Computed values

| Formula | Symmetry | Case | Theory | Remark | Result | measured |
|---|---|---|---|---|---|---|
| Sn2PtSe3S3 | #1 | - | rVV10 | - | bulk modulus 37 GPa | - |
| ordered MnS0.75Se0.25 | #8 | using the Cd4S3Se cell parameters | PET-OMat-S (machine-learned potential) | without LO-TO splitting | highest zone-center phonon frequency 234 cm⁻¹ | - |
| Al2Si2O7 | #15 | Mg_Al center | r²SCAN with HSE06 band edges | further charges may be stable | zero phonon line (electron capture at charge 0) 4.89 eV; relaxation energy (electron capture at charge 0) 1.40 eV; mean phonon energy (electron capture at charge 0) 87 meV; lower bound on the Huang Rhys factor (electron capture at charge 0) 16.1; classical barrier to nonradiative capture (electron capture at charge 0) 2.17 eV; emission peak if radiative (electron capture at charge 0) 3.49 eV | - |
| LiPbUCl6 (lithium lead uranium chloride) | #163 | - | r²SCAN+U | - | site moments (U) 2.71 μB | - |
| LaAg2BiO2Se2 | #99 | - | r2SCAN | - | calculated least direct gap 0.86 eV; calculated band gap with spin-orbit coupling 0.54 eV | - |
| K3I2Br | P-3m1 | - | r²SCAN+rVV10 | - | rms displacement along one axis at 0 K (K) 0.068 Å; rms displacement along one axis at 0 K (I) 0.052 Å; rms displacement along one axis at 0 K (Br) 0.058 Å | - |
| ν-DyBO3 | - | T/K = 600 | r2SCAN | - | median free path (heat carriers) 8.9 nm; median speed (heat carriers) 2.8 km/s; median lifetime (heat carriers) 2.8 ps | - |
| TiCu5Sb (titanium copper antimonide) | #123 | - | HSE06 | - | formation energy 0.18 eV per atom | - |
| RbSrInO3 (rubidium strontium indium oxide) | #63 | - | HSE06 | - | calculated least direct gap 3.56 eV; calculated band gap with spin-orbit coupling 3.55 eV | - |
| SrMgO2 (strontium magnesium oxide) | #129 | - | r2SCAN | - | lowest optical phonon at the zone centre (negative if imaginary) 82.23 cm⁻¹; mean electronic relative permittivity 3.360; long-wavelength refractive index (mean over directions) 1.833; birefringence (extraordinary less ordinary index) 0.058 | - |
| SrAu5Ge2 (strontium gold germanide) | #71 | - | r2SCAN | - | width of hyperbolic range 0.00 eV; mean interband ε2 from 800 to 2500 nm 30 | - |
| Rb3Ti2Cl9 (rubidium titanium chloride) | #36 | - | r²SCAN+U+rVV10 | has imaginary modes | most imaginary phonon frequency -13 cm-1; highest phonon frequency 390 cm-1; highest longitudinal phonon frequency at gamma 387 cm-1 | - |
| c-BN | - | under biaxial strain of -1% in the (111) plane | GFN1-xTB (tight binding) | - | energy relative to the unstrained cell 3.934 meV/atom; mean in-plane stress, positive in tension -10.95 GPa | - |
| C6H4N2O4 | #14 | - | r²SCAN+rVV10 | - | elastic constant (C44) 11.6 GPa; elastic constant (C55) 5.8 GPa; elastic constant (C66) 9.8 GPa; elastic constant (C15) 3.8 GPa; elastic constant (C25) -1.7 GPa; elastic constant (C35) 1.8 GPa | - |
| intermetallic La4Pt3 | #167 | - | r2SCAN | - | colour CIELAB (L*) 80; colour CIELAB (a*) -5; colour CIELAB (b*) 37; colour CIELAB (C*) 38 | - |
| CeNb6Cl18 (cerium niobium chloride) | #148 | - | r²SCAN+U | - | site moments (Ce) 1.00 μB; site moments (Nb) -0.08 μB | - |
| C5N4 | #161 | - | diffusion Monte Carlo on cohesion (with LDA's fixed nodes) | - | cohesive energy by diffusion Monte Carlo 5.67 eV per atom | - |
| Y(SeO3)F | P21/m | C on O's site, site 2e at 0.08 0.25 0.48 | r²SCAN with HSE06 band edges | further charges may be stable | transition level above valence band (+1/0) 1.21 eV; transition level below conduction band (+1/0) 4.29 eV; transition level above valence band (0/-2) 3.32 eV; transition level below conduction band (0/-2) 2.18 eV | - |
| Na2SrZrCl8 (sodium strontium zirconium chloride) | #10 | - | r²SCAN+rVV10 | - | formation energy -2.31 eV per atom | - |
| Al6Si5 (aluminum silicide) | #167 | uniaxial [0001] strain of -1% | TPSS | - | hole mass (harmonic mean over directions) 0.378 m_e; energy relative to the unstrained cell 0.934 meV/atom; uniaxial stress, positive in tension -1.542 GPa | - |
| HgHfS2 | R3m | - | r²SCAN+rVV10 shifted to the HSE06 gap | - | refractive index at 589 nm (across c) 3.46; refractive index at 589 nm (along c) 2.89 | - |
| CaLaNi6Pd2B2 | #191 | - | r2SCAN | - | elastic constant (C11) 242 GPa; elastic constant (C12) 111 GPa; elastic constant (C13) 91.7 GPa; elastic constant (C33) 280 GPa; elastic constant (C44) 57.3 GPa | - |
| MgAl2Si2 (magnesium aluminum silicide) | #164 | mobile holes (h⁺) | HSE06 + SOC | - | Seebeck coefficient at 900 K (doping 1e+18 per cm³) -40 μV/K; Seebeck coefficient at 900 K (doping 1e+19 per cm³) -40 μV/K; Seebeck coefficient at 900 K (doping 1e+20 per cm³) -31 μV/K; Seebeck coefficient at 900 K (doping 1e+21 per cm³) 44 μV/K | - |
| Fr2NbIBr5 | #107 | - | r²SCAN+rVV10 | - | energy above hull 5 meV/atom; density 5.35 g/cm³; formation energy with spin-orbit coupling -1.488 eV/atom | - |
| CaPbGeBr6 | #163 | - | r²SCAN+rVV10 | - | field gradient Vzz (Ge) 0.27 ×10²¹ V/m²; field gradient's asymmetry (Ge) 0.00; quadrupole coupling size (Ge) 1.30 MHz; highest NQR line (Ge) 0.217 MHz; field gradient Vzz (Br) 18.2 ×10²¹ V/m²; field gradient's asymmetry (Br) 0.88 | - |
| ordered Cd0.75Zn0.25Te | #215 | V_Te center | r²SCAN+rVV10 with HSE06 band edges | - | transition level above valence band (+2/0) 0.61 eV; transition level below conduction band (+2/0) 1.10 eV; transition level above valence band (0/-2) 1.58 eV; transition level below conduction band (0/-2) 0.13 eV | - |
| BaSn2Te4 | I422 | - | HSE06 | - | calculated band gap with spin-orbit coupling 0.00 eV | - |
| intermetallic CaAu2Sn2 | #129 | - | r2SCAN | - | colour CIELAB (L*) 76; colour CIELAB (a*) -2; colour CIELAB (b*) -1; colour CIELAB (C*) 2 | - |
| ZrNi2Si2 | I4/mmm | -0.75% biaxial strain in the (110) plane | r²SCAN+rVV10 | - | volume 13.4 Å³ per atom | unstrained ZrNi2Si2 (I4/mmm): volume = 13.61 Å³/atom (diffraction) |
| Ba8RhPt2Sb (barium rhodium platinum antimonide) | #10 | - | r2SCAN | - | mean Bader basin volume (Ba) 42.4 Å³; mean Bader basin volume (Rh) 45.7 Å³; mean Bader basin volume (Pt) 52.2 Å³; mean Bader basin volume (Sb) 66.7 Å³ | - |
| AgCuAl2Se4 (silver copper aluminum selenide) | #121 | - | r²SCAN shifted to the HSE06 gap | - | refractive index at 589 nm (across c) 2.63; refractive index at 589 nm (along c) 2.76 | - |
| NpAsSe | #129 | - | OFR2 | - | density of states within about 0.2 eV of the Fermi level 0.946 states/eV per atom; spin polarisation near the Fermi level 83.16 %; largest spin moment on one atom 3.614 μB | - |